Calculated properties

monoclinic K₂SnMg₂Te₄ (C2/m), cell parameters taken from Tl₂SnMg₂Te₄ by DFT-HSE06 => calculated band gap 1.46 eV
orthorhombic K₂PdF₃Br (Amm2) by B1WC => calculated band gap 2.49 eV
Ra2Sc2O5 (Pbam) by DFT-HSE06 => calculated band gap 4.01 eV
alpha-copper gallium oxide, under uniaxial strain of +1.6% in the [0001] direction, other dimensions fixed by HISS => calculated band gap 3.24 eV [observed: unstrained CuGaO2 (R-3m): band gap 2.55 eV (powder, optical absorption)]
monoclinic CaScF₅ (C2/c) by DFT-HSE06 => calculated band gap 8.97 eV
orthorhombic Hf₂Si (dihafnium silicide) (Pnma) by DFT-r2SCAN => calculated band gap 0.00 eV
monoclinic Na₂Tl₂Se₃ (C2/m) by DFT-HSE06 => calculated band gap 0.75 eV
monoclinic CuNiSe₃ (C2/m) by DFT-HSE06 => calculated band gap 0.00 eV